Computed values

ordered Ta0.5Nb0.5P (Pc, no. 7) was studied in LAK, where its volume equals 16.3 Å³/atom.

Within r2SCAN+rVV10, Cs2Li2PaSe4 (cesium lithium protactinium selenide) (C2/m, no. 12) is found to have an elastic constant (C44) of 12.2 GPa, an elastic constant (C55) of 17.0 GPa, an elastic constant (C66) of 24.2 GPa, an elastic constant (C15) of 0.4 GPa, an elastic constant (C25) of 0.2 GPa and an elastic constant (C35) of 3.7 GPa.

Zr8N2O3 (C2/m, no. 12) was studied in MACE-MPA-0 (machine-learned potential) (remark: without LO-TO splitting), where its highest zone-center phonon equals 521 cm-1.

Within r2SCAN+rVV10, C8H24F6N2Tc (R-3, no. 148) is found to have an electrons per atom (filled shells, C 2p) of 3.1, a band centre from the valence band top (filled shells, C 2p) of -5.45 eV, an electrons per atom (filled shells, F 2p) of 5.6 and a band centre from the valence band top (filled shells, F 2p) of -3.93 eV.

Within r2SCAN, the Zr-Pd-Au compound ZrPdAu4 (C2/m, no. 12) is found to have a nearest neighbours (Au–Au) of 2.82 Å and a nearest neighbours (Zr–Pd) of 2.82 Å.

Ge on P's site in BaP4Te2 (Pnma) (site 4c at 0.38 0.25 0.12) was studied in r2SCAN+rVV10 with HSE06 band edges, where its transition level above valence band (+1/0) equals 0.22 eV, its transition level below conduction band (+1/0) equals 1.48 eV, its transition level above valence band (0/-1) equals 0.33 eV and its transition level below conduction band (0/-1) equals 1.37 eV.

CaTe2F10 (C2/c) was studied in r2SCAN+rVV10, where its electrons per atom (filled shells, Te 5s) equals 1.6, its band centre from the valence band top (filled shells, Te 5s) equals -7.29 eV, its electrons per atom (filled shells, Te 5p) equals 1.5, its band centre from the valence band top (filled shells, Te 5p) equals -4.35 eV, its electrons per atom (filled shells, F 2p) equals 5.6 and its band centre from the valence band top (filled shells, F 2p) equals -2.86 eV.

the Nb-V-Cr-Ru compound NbVCrRu (P4mm, no. 99) was studied in r2SCAN, where its electrons per atom (filled shells, Ru 4d) equals 7.3 and its band centre from the Fermi level (filled shells, Ru 4d) equals -3.28 eV.

When TiS2 (P-3m1) is measured, the formation enthalpy is -407 kJ/mol (powder, thermochemical tables of Kubaschewski et al.). Within rev-vdW-DF2, 1T-TiS2 is found to have a formation energy of -1.40 eV/atom.

Within r2SCAN+U, MgMn2F6 (magnesium manganese fluoride) (P42/mnm, no. 136) is found to have a mean on site force constant (Mg) of 185 N/m, a mean on site force constant (Mn) of 168 N/m and a mean on site force constant (F) of 104 N/m.

Within r2SCAN shifted to the HSE06 gap, X2-Sc2SiO5 (C2/c) is found to have an onset of direct absorption at 1 per μm of 6.43 eV, a calculated onset above band gap of 0.01 eV, an onset of direct absorption at 10 per μm of 6.77 eV, a direct absorption at 589 nm of 0.00 per μm and an efficiency of an ideal solar cell 0.5 μm thick by direct absorption of 0.0 %.

Within LDA, a neutral vacant Mg site (site 4 of 5) in anti-B-sesquioxide-type Mg3N2 (45-atom cell, Mg-rich) (remark: doubtful: it includes the strain energy of another functional's geometry) is found to have a formation energy of 5.02 eV.

the V-Fe compound V2Fe3 (I4/mmm, no. 139) was studied in r2SCAN, where its log moment slope with log volume equals 1.49 and its hydrostatic bulk modulus equals 146 GPa.

Within HSE06, Cr3PtN (P-4m2) (remark: doubtful: it includes the strain energy of another functional's geometry) is found to have a formation energy of -0.37 eV/atom.

KPdS6Br (P312) was studied in PBEsol (remark: without LO-TO splitting), where its highest zone-center phonon equals 379 cm-1.

MgPd6Te2 (magnesium palladium telluride) (P-62m, no. 189) was studied in r2SCAN, where its interband ε2 (3 eV) equals 13 and its interband ε2 (5 eV) equals 5.5.

In the lab, LiCl (Fm-3m) shows a volume of 17.00 Å³/atom (diffraction). LiCl (P63/mmc) was studied in PBEsol, where its volume equals 19.2 Å³/atom.

Within r2SCAN, the Ca-Pd-Ga compound Ca3Pd2Ga2 (Pbcm, no. 57) is found to have a states at the Fermi level per eV per atom of its element (Ca 3d) of 0.25, a states at the Fermi level per eV per atom of its element (Pd 4d) of 0.13, a states at the Fermi level per eV per atom of its element (Ga 4s) of 0.019 and a states at the Fermi level per eV per atom of its element (Ga 4p) of 0.78.

AgBiS2 (silver bismuth sulfide) (R-3m, no. 166) was studied in r2SCAN shifted to the HSE06 gap+SOC, where its refractive index at long wavelengths equals 4.09, its electronic permittivity equals 16.7, its refractive index at 589 nm equals 5.10, its birefringence at long wavelengths equals 0.264, its birefringence at 589 nm equals 0.327 and its onset of direct absorption at 1 per μm equals 1.38 eV.

Cs2NaAg3F12 (cesium sodium silver fluoride) (R-3, no. 148) was studied in r2SCAN, where its mean Bader charge (Cs) equals 0.95 e, its mean Bader charge (Na) equals 0.91 e, its mean Bader charge (Ag) equals 1.52 e and its mean Bader charge (F) equals -0.62 e.

ZnTe (zinc telluride) was studied in a fit to the RPA's screening (on r2SCAN's bands), where its inverse range of the screening equals 1.16 Å⁻¹.

CsHg5Cl11 (cesium mercury chloride) (C2/m, no. 12) was studied in r2SCAN+rVV10 shifted to the HSE06 gap, where its refractive index at long wavelengths equals 1.90, its electronic permittivity equals 3.61, its refractive index at 589 nm equals 1.94, its birefringence at long wavelengths equals 0.242, its birefringence at 589 nm equals 0.262 and its Abbe number equals 29.

Within r2SCAN, the Mg-Ir-Ag compound Mg5IrAg (P4/mmm, no. 123) is found to have a states at Fermi level with spin-orbit coupling of 0.35 per eV per atom.

the La-Rh-Sn compound LaRh4Sn6 (I-42m, no. 121) was studied in PBEsol, where its density of states within about 0.4 eV of the Fermi level equals 0.465 states/eV per atom.

the Ca-Au-Sn compound Ca3Au4Sn2 (C2/m, no. 12) was studied in r2SCAN, where its elastic constant (C46) equals -6.9 GPa.

Within r2SCAN+rVV10, a film of β-Ta2N (10-10) on rhombohedral InGaZnO4 (11-20) (remark: this method failed a lab check: work of separation) is found to have a work of separation of 2.97 J/m².

CsCl-type LaSb (Pm-3m) was studied in AM05+SOC, where its density of states within about 0.2 eV of the Fermi level equals 0.802 states/eV per atom and its mean Fermi velocity equals 2.965 10⁵ m/s.

the Nb-Fe-Pd compound NbFePd6 (P4/mmm, no. 123) was studied in r2SCAN, where its magnetic moment equals 0.00 μB/atom.

Within r2SCAN, Hf5Mn4Cu (P4/mmm) is found to have an electrons per atom (filled shells, Hf 5d) of 3.2, a band centre from the Fermi level (filled shells, Hf 5d) of -2.11 eV, an electrons per atom (filled shells, Mn 3d) of 5.8, a band centre from the Fermi level (filled shells, Mn 3d) of -1.92 eV, an electrons per atom (filled shells, Cu 3d) of 9.6 and a band centre from the Fermi level (filled shells, Cu 3d) of -3.57 eV.

the Fe-Ni-Ga compound Fe6Ni5Ga (Immm, no. 71) was studied in r2SCAN, where its nearest neighbours (Fe–Fe) equals 2.48 Å, its nearest neighbours (Ni–Ga) equals 2.48 Å, its nearest neighbours (Fe–Ni) equals 2.49 Å and its nearest neighbours (Ni–Ni) equals 2.49 Å.

Within r2SCAN, BaNiRhGe2 (barium nickel rhodium germanide) (I-4m2, no. 119) is found to have a wavelength (dip in reflectance) of 500 nm and a reflectance (dip in reflectance) of 38 %.

A nanosheet of ordered In0.75Ga0.25Te (-1.5% uniaxial strain along a shortest lattice vector) was studied in PBEsol (remark: doubtful), where its electron affinity equals 3.97 eV.